r²SCAN predicts that Ta5NbW6 in Immm has a density of states at the Fermi level with spin-orbit coupling of 0.77 per eV per atom and a cohesive energy Ec including the spin-orbit interaction of 7.54 eV/atom.
r²SCAN predicts that Ho3In5 in Cmcm has a shortest In–In distance of 3.00 Å and a nearest-neighbour Ho–In distance of 3.08 Å.
r2SCAN+rVV10 predicts that Rb6O2BrCl in Cmmm has an electron mass parallel to the b-axis of 0.38 mₑ, an effective mass of electrons along the crystallographic a axis of 0.38 mₑ and an electron effective mass me* along the c direction of 0.40 mₑ.
PBE0 predicts that Al on Zr's site next to C on O's site in monoclinic ZrO2 in P21/c has a (2+/3+) triple donor level above the valence band of 3.51 eV, a (1+/2+) double donor level above the valence band of 3.68 eV and a (3−/1+) transition level above the valence band of 4.00 eV.
r²SCAN gives Pd3Zn in Pm-3m (biaxially strained by -0.75% in the (001) plane) a volume per atom of 14.5 Å³ per atom.
r²SCAN predicts that Y16Mg3Rh4Al in R3m has an EFG tensor eigenvalue Vzz for Mg of -0.20 ×10²¹ V/m², a Mg-site field-gradient asymmetry parameter of 0.85, an absolute value of the nuclear quadrupole coupling constant of magnesium of 0.962 MHz, a highest NQR transition frequency for Mg of 0.261 MHz, an EFG tensor eigenvalue Vzz for Al of 0.21 ×10²¹ V/m² and an Al-site field-gradient asymmetry parameter of 0.00.
r²SCAN predicts that Ca2Pt4AlGe3 in P-4m2 (remark: elastically unstable) has a mass per unit volume of 9.90 g/cm³.
r2SCAN+rVV10 predicts that C18H36N8O8S2 in P-1 has an elastic tensor component C24 of -32.5 GPa, an elastic tensor component C25 of -17.5 GPa, an elastic tensor component C26 of 11.1 GPa, an elastic tensor component C34 of -18.9 GPa, an elastic tensor component C35 of -15.7 GPa and an elastic tensor component C36 of 13.2 GPa.
HSE06+SOC gives n-type carriers in BaSrAuP in F-43m an absolute Seebeck coefficient S(T = 300 K) at doping level N = 1e+18 cm⁻³ of -476 uV/K, an absolute Seebeck coefficient S(T = 300 K) at doping level N = 1e+19 cm⁻³ of -281 uV/K, an absolute Seebeck coefficient S(T = 300 K) at doping level N = 1e+20 cm⁻³ of -112 uV/K and an absolute Seebeck coefficient S(T = 300 K) at doping level N = 1e+21 cm⁻³ of -33 uV/K.
r²SCAN gives Sc3PdGa3Ge2 in P-62m a shear elastic modulus of 43.8 GPa, a Young's modulus E of 115 GPa, a transverse contraction ratio of 0.31, a mass per unit volume of 6.31 g/cm³, an incompressibility K of 102 GPa and an AU of 1.6.
GGA-PBEsol gives BaSrSn in P4/nmm a hole eff. mass (directional harmonic avg.) of 0.209 mₑ.
r²SCAN gives SrPdCuSbAs in P4/nmm a R at λ = 450 nm of 30 %, a R at λ = 550 nm of 28 %, a R at λ = 633 nm of 49 % and a R at λ = 650 nm of 53 %.
r²SCAN gives BaSrAmSbO6 in P-1 an effective mass of electrons of 8.30 mₑ.
HSE predicts that Mg on Al's site in GaAlN2 in P3m1 (remark: further charges may be stable) has a (1−/0) acceptor level above the valence band of 0.41 eV and a (1−/0) acceptor level below the conduction band of 3.80 eV.
r2SCAN+U gives TiTa3O6 in R-3 (at 600 K) a 50% thermal conductivity accumulation frequency at 100 nm grain size of 62 1/cm and a 90% thermal conductivity accumulation frequency at 100 nm grain size of 165 1/cm.
r²SCAN gives Zr3Fe8Cu in R3m a μ0M of 1.05 T and a spin polarization at EF of -29 %.
r²SCAN predicts that BaGa2O4 in C2 has a nearest-neighbour Ga–O distance of 1.80 Å and a nearest-neighbour Ba–O distance of 2.59 Å.
ensemble Monte Carlo (on r2SCAN's valleys corrected by HSE06) gives Cu2Ga2Se3S in C2 an electron drift velocity reduction from E_peak to 2E_peak of 32 %, a maximum of the electron velocity–field curve of 1.80 10⁷ cm/s, an electric field to reach 90% of the maximum electron drift velocity of 12 kV/cm, a longitudinal electron mobility (∥ E, Monte Carlo) of 1900 cm² V⁻¹ s⁻¹, a field Ep at the maximum of the electron velocity-field characteristic of 16 kV/cm and an average electron energy at 100 kV/cm of 0.782 eV.
HSE06 fit to orders, Monte Carlo gives thiospinel CoRh2S4 in Fd-3m (transition: Néel) a Néel temperature from HSE06 energy mapping of 126 K. Experimentally, CoRh2S4 (Fd-3m) has a Néel temperature of 400 K (spinel).
HSE predicts that Pd2Cd3 in P-3m1 has a volume per atom of 20.0 Å³ per atom.
r²SCAN gives BaRhAl6 in P4/mmm a ΔHf of -0.44 eV/atom.
r²SCAN gives Sc2Mn3Fe in Cmcm a μ_Sc of -0.46 Bohr magnetons and a μ_Fe of 2.40 Bohr magnetons.
DFT-LDA predicts that C substituting for Sn in SnGe2Si5 in Amm2 (1 in 4) (remark: doubtful: it includes the strain energy of another functional's geometry) has a substitutional energy of 0.88 eV.
r²SCAN gives YCoC in P4_2/mmc an EFG tensor eigenvalue Vzz for Y of -4.45 ×10²¹ V/m², an Y-site field-gradient asymmetry parameter of 0.07, an EFG tensor eigenvalue Vzz for Co of -11.8 ×10²¹ V/m², a Co-site field-gradient asymmetry parameter of 0.08, an absolute value of the nuclear quadrupole coupling constant of cobalt of 120 MHz and a highest NQR transition frequency for Co of 25.7 MHz.
r2SCAN+rVV10 gives Sr4BiAsO in I4mm an As 4p orbital occupancy per atom of 5.0, an occupied As 4p band centre relative to the VBM of -1.13 eV, an O 2p orbital occupancy per atom of 5.4 and an occupied O 2p band centre relative to the VBM of -3.16 eV.
r²SCAN predicts that Sc2ZrInN in P4/mmm (remark: metallic, and in good metals electrons carry most of the heat) has a ratio of bulk modulus to shear modulus of 1.45, a vl of 6.45 km s⁻¹, a shear wave velocity of 3.87 km s⁻¹, a mean sound speed of 4.28 km s⁻¹, a Debye temp. of 488 K and a minimum lattice thermal conductivity of 1.2 W m-1 K-1.
r²SCAN gives SrSn3O7 in P-1 a shear elastic modulus of 83 GPa and a Young's modulus E of 211 GPa.
r2SCAN+rVV10 gives a-Al0.59Si0.22La0.19O1.61 (remark: a learned potential made the glass) a Cahill-Watson-Pohl minimum thermal conductivity at T = 300 K of 1.1 W m-1 K-1, a Cahill–Pohl κ_min(T → ∞) of 1.2 W m-1 K-1, a vL of 5.82 km s⁻¹ and a vT of 3.15 km s⁻¹.
r²SCAN gives the (001) face of La11Y5O24 in C2 (terminated by LaO2 over LaYO2, LaO2, LaO2, Y2O2, LaO2, LaO2 and La2O, from the bulk band edges) a CBM depth below vacuum of 0.67 eV.
r²SCAN gives Hf3Ti2Zn in Cmmm a density of states at the Fermi level with spin-orbit coupling of 0.94 per eV per atom and a cohesive energy Ec including the spin-orbit interaction of 4.83 eV/atom.
r²SCAN predicts that δ′-Ti2N (biaxially strained by +1% in the (001) plane) has a volume per atom of 12.8 Å³ per atom. When unstrained Ti2N (I41/amd) is measured, the volume is 12.58 Å³/atom (diffraction).
r²SCAN gives YSc4Rh2 in P2_1/m a Curie point temperature of 12 K, a TMF of 15 K, a Curie-Weiss temperature θCW of 15 K and a magnon energy bandwidth of 64 meV.